Computed values

Within PBEsol+DMFT, Pt2Co5Al7 (P2/m) is found to have an electronic heat capacity coefficient γ of 63.50 mJ/(mol K²). Within r²SCAN, BaAg6O4 (Pnna) is found to have an isochoric heat capacity (50 K) of 117 J/(mol K), an isochoric heat capacity (100 K) of 168 J/(mol K), an isochoric heat capacity (200 K) of 221 J/(mol K), an isochoric heat capacity (298 K) of 245 J/(mol K), an isochoric heat capacity (600 K) of 266 J/(mol K) and an isochoric heat capacity (1000 K) of 272 J/(mol K). Within PBEsol+DMFT, NiAs-type niobium(II) sulfide (NbS) is found to have an electronic heat capacity coefficient γ of 3.588 mJ/(mol K²). LaNiO3 (Imma, No. 74) (-3% biaxial strain in the (001) plane) was studied in PBEsol+DMFT, where its electronic heat capacity coefficient γ equals 8.250 mJ/(mol K²). In the lab, LaNiO3 (R-3c) shows a Sommerfeld coefficient of 11.7 mJ/(mol K²) (on a single crystal). Ti2NbAlC (P4/mmm) was studied in r²SCAN, where its energy above hull equals 109 meV/atom, its cohesive energy equals 5.95 eV/atom, its states at Fermi level equals 0.27 per eV per atom, its unenhanced Sommerfeld coefficient equals 3.25 mJ/(mol K²) and its density equals 5.09 g/cm³. Within r²SCAN, Nb2VSi6 (C222, No. 21) is found to have an energy above hull of 25 meV/atom, a cohesive energy of 5.55 eV/atom, a states at Fermi level of 0.41 per eV per atom, an unenhanced Sommerfeld coefficient of 8.55 mJ/(mol K²) and a density of 5.37 g/cm³. TaNiRhGa (I-4m2) was studied in r²SCAN, where its energy above hull equals 67 meV/atom, its cohesive energy equals 5.72 eV/atom, its states at Fermi level equals 0.12 per eV per atom, its unenhanced Sommerfeld coefficient equals 1.12 mJ/(mol K²), its density equals 12.23 g/cm³ and its formation energy with spin-orbit coupling equals -0.493 eV/atom. Within PBEsol+DMFT, VS (Pnma) is found to have an electronic heat capacity coefficient γ of 7.064 mJ/(mol K²). Ti3Mn5P4 (Pm, No. 6) was studied in r²SCAN, where its energy above hull equals 14 meV/atom, its cohesive energy equals 4.56 eV/atom, its states at Fermi level equals 0.51 per eV per atom, its unenhanced Sommerfeld coefficient equals 14.5 mJ/(mol K²) and its density equals 5.84 g/cm³. V3Mo3Si2 (R32, No. 155) was studied in r²SCAN, where its energy above hull equals 0.0 meV/atom, its cohesive energy equals 5.54 eV/atom, its states at Fermi level equals 0.38 per eV per atom, its unenhanced Sommerfeld coefficient equals 7.12 mJ/(mol K²) and its density equals 7.58 g/cm³. V3CrAl2C2 (P3m1, No. 156) was studied in PBEsol+DMFT, where its electronic heat capacity coefficient γ equals 14.760 mJ/(mol K²). Mn3Ni12Ge (P4/mmm, No. 123) was studied in r²SCAN, where its energy above hull equals 4 meV/atom, its cohesive energy equals 4.55 eV/atom, its states at Fermi level equals 0.53 per eV per atom, its unenhanced Sommerfeld coefficient equals 19.8 mJ/(mol K²) and its density equals 8.76 g/cm³. Au3GaSn (P21/m, No. 11) was studied in r²SCAN, where its energy above hull equals 44 meV/atom, its cohesive energy equals 3.37 eV/atom, its states at Fermi level equals 0.34 per eV per atom, its unenhanced Sommerfeld coefficient equals 3.95 mJ/(mol K²), its density equals 12.77 g/cm³ and its formation energy with spin-orbit coupling equals -0.104 eV/atom. YZnSbO (P4/nmm) was studied in r²SCAN, where its vibrational entropy (50 K) equals 18.8 J/(mol K), its vibrational entropy (100 K) equals 50.4 J/(mol K), its vibrational entropy (200 K) equals 100.0 J/(mol K), its vibrational entropy (298 K) equals 134.4 J/(mol K), its vibrational entropy (600 K) equals 200.8 J/(mol K) and its vibrational entropy (1000 K) equals 250.8 J/(mol K). Within r²SCAN, ThAuSi (P-6m2, No. 187) is found to have an energy above hull of 0.0 meV/atom, a cohesive energy of 5.53 eV/atom, a states at Fermi level of 0.76 per eV per atom, an unenhanced Sommerfeld coefficient of 5.40 mJ/(mol K²), a density of 11.36 g/cm³ and a formation energy with spin-orbit coupling of -0.893 eV/atom. Within r2SCAN, harmonic, at constant volume, Mg2HfIr2Ag (P4/mmm, No. 123) is found to have a harmonic heat capacity at 298 K by r2SCAN of 141.0 J/(mol K). Within r²SCAN, SrReON2 (P1, No. 1) is found to have an energy above hull of 31 meV/atom, a cohesive energy of 5.68 eV/atom, a states at Fermi level of 0.17 per eV per atom, an unenhanced Sommerfeld coefficient of 2.00 mJ/(mol K²), a density of 8.60 g/cm³ and a formation energy with spin-orbit coupling of -1.314 eV/atom. Within first-order quasi-harmonic phonons in HSE06 (with r2SCAN's k-mesh correction), CaHf15O31 (P1) is found to have a Reuss bulk modulus at 300 K by HSE06 of 197.3 GPa, a mean linear thermal expansion from 300 to 1000 K by HSE06 of 6.8 10⁻⁶/K, a mean linear thermal expansion at 300 K by HSE06 of 5.7 10⁻⁶/K, a mean Grüneisen parameter at 300 K by HSE06 of 1.29, a heat capacity at constant pressure at 300 K by HSE06 of 898 J/(mol K) and a thermal pressure coefficient at 300 K by HSE06 of 3.39 MPa/K. Within r2SCAN+rVV10, BaZr2Se4 (Cmcm, No. 63) is found to have an energy above hull of 87 meV/atom, a cohesive energy of 5.34 eV/atom, a states at Fermi level of 0.39 per eV per atom, an unenhanced Sommerfeld coefficient of 6.44 mJ/(mol K²) and a density of 5.92 g/cm³. Within r²SCAN, WPdAu (P4/nmm, No. 129) is found to have an energy above hull of 60 meV/atom, a cohesive energy of 5.18 eV/atom, a states at Fermi level of 0.42 per eV per atom, an unenhanced Sommerfeld coefficient of 2.97 mJ/(mol K²), a density of 16.84 g/cm³ and a formation energy with spin-orbit coupling of -0.011 eV/atom. stannic pyrophosphate (SnP2O7) (P21/c, No. 14) was studied in r²SCAN, where its isochoric heat capacity (50 K) equals 23 J/(mol K), its isochoric heat capacity (100 K) equals 61 J/(mol K), its isochoric heat capacity (200 K) equals 119 J/(mol K), its isochoric heat capacity (298 K) equals 156 J/(mol K), its isochoric heat capacity (600 K) equals 211 J/(mol K) and its isochoric heat capacity (1000 K) equals 233 J/(mol K). barium trisulfide (BaS3) (Cmcm, No. 63) was studied in r²SCAN, where its lowest optical phonon at the zone centre (negative if imaginary) equals 61.33 cm⁻¹, its mean linear thermal expansion coefficient at 300 K equals 22.36 10⁻⁶/K, its mean Grüneisen parameter at 300 K equals 1.215, its heat capacity at constant pressure at 300 K equals 93.28 J/(mol K) and its entropy at 298.15 K equals 143.72 J/(mol K). Within r²SCAN, CaAg3In2 (Cmcm, No. 63) is found to have an energy above hull of 111 meV/atom, a cohesive energy of 2.77 eV/atom, a states at Fermi level of 0.46 per eV per atom, an unenhanced Sommerfeld coefficient of 6.54 mJ/(mol K²) and a density of 7.13 g/cm³. Within PBEsol+DMFT, Fe2CoNiB4 (Pm) (Amm2 order) is found to have an electronic heat capacity coefficient γ of 43.368 mJ/(mol K²).